Simulation summary

## tetragonal Mo₃Be₄B₄ (space group I4/mmm, tetragonal)
r²SCAN results
volume: 8.9 A^3/atom

## monoclinic Pt₃Rh₂Se₁₀ (space group C2/m, monoclinic)
r2SCAN+rVV10 results
volume: 20.0 A^3/atom

## triclinic CdSb₂F₁₂ (space group P1̄, triclinic)
r2SCAN+rVV10 results
volume: 13.8 A^3/atom

## tetragonal ordered Zr₀.₅Ti₂.₅WZn₂ (space group I4/mmm, tetragonal)
PET-OMat-S (machine-learned potential) results
volume: 16.4 A^3/atom

## double perovskite Ca₂MnWO₆
r2SCAN+U results
volume: 12.0 A^3/atom

## tetragonal Ba₂Au₃Sn₄Ge (space group P4̄m2, tetragonal)
r²SCAN results
volume: 26.5 A^3/atom

## monoclinic K₃PaU₂S₆ (space group C2/m, monoclinic)
r2SCAN+rVV10 results
volume: 26.1 A^3/atom

## rhombohedral MgFe₂TaO₆ (space group R3, rhombohedral)
CHGNet 0.3.0 (machine-learned potential) results
remark: not the ground state
volume: 11.2 A^3/atom

## rhombohedral ordered PbS₀.₂₅Te₀.₇₅ (space group R3m, rhombohedral)
r²SCAN results
volume: 42.7 A^3/atom

## tetragonal Pd₃PtAu₂Zn₂ (space group I4mm, tetragonal)
r²SCAN results
volume: 15.1 A^3/atom

## tetragonal Fr₂SeBr₄Cl₂ (space group I4/mmm, tetragonal)
r2SCAN+rVV10 results
volume: 33.8 A^3/atom

## orthorhombic HfV₂C₂ (space group Immm, orthorhombic)
PBEsol results
volume: 11.8 A^3/atom

## tetragonal Al₃BN₂P₂ (space group P4̄m2, tetragonal)
TPSS results
volume: 13.0 A^3/atom

## monoclinic K₃YU₂S₆ (space group C2/m, monoclinic)
r2SCAN+rVV10 results
volume: 26.5 A^3/atom

## ReGa2Ge (space group P42/mnm)
r²SCAN results
volume: 18.3 A^3/atom

## B5PAs2Sb2 (space group Imm2)
BLYP results
volume: 16.2 A^3/atom

## orthorhombic SnO₂ (space group Pnma, orthorhombic)
PBEsol results
volume: 11.7 A^3/atom
measured: SnO2 (P42/mnm): volume 11.92 Å³/atom (diffraction)

## orthorhombic Ta₂NbWRu₂ (space group Cmmm, orthorhombic), -3% strain applied along the [001] axis
PBEsol results
volume: 15.7 A^3/atom

## orthorhombic AmP₂O₇ (space group Pca2₁, orthorhombic)
r²SCAN results
volume: 15.7 A^3/atom

## monoclinic Ni₇Ge₃ (space group C2/m, monoclinic)
r²SCAN results
volume: 11.3 A^3/atom

## tetragonal Zn₃Al (space group P4/mmm, tetragonal)
r²SCAN results
volume: 14.8 A^3/atom

## V3Mo2Cr4 (space group P-3m1), at 5 GPa
r²SCAN results
volume: 12.6 A^3/atom

## tetragonal SrHfN₂ (space group P4/nmm, tetragonal)
r²SCAN results
volume: 16.7 A^3/atom

## InSnTe2 (space group R-3m)
r2SCAN+rVV10 results
volume: 30.6 A^3/atom

## orthorhombic ordered RbKMgSn₀.₅Si₀.₅ (space group Amm2, orthorhombic)
PBEsol results
volume: 37.6 A^3/atom

## hexagonal Tb₃CuSnSe₇ (space group P6₃, hexagonal)
r²SCAN results
volume: 24.5 A^3/atom

## Mg2Cd4S3Se3 (space group P3m1), +1% biaxial strain in the (0001) plane
r²SCAN results
volume: 26.5 A^3/atom

## monoclinic CaCuAg (space group P2₁/c, monoclinic)
r²SCAN results
volume: 20.5 A^3/atom

## orthorhombic TaAl (space group Immm, orthorhombic)
SevenNet-l3i5 (machine-learned potential) results
volume: 17.5 A^3/atom

## Al5N2AsSb2 (space group R3m)
PET-OMAD-S (machine-learned potential) results
volume: 17.5 A^3/atom

## monoclinic La₃RhSn₃ (space group C2/m, monoclinic)
r²SCAN results
volume: 28.7 A^3/atom

## orthorhombic Ba₂Zn₂Sn₃ (space group Cmcm, orthorhombic)
r²SCAN results
volume: 29.4 A^3/atom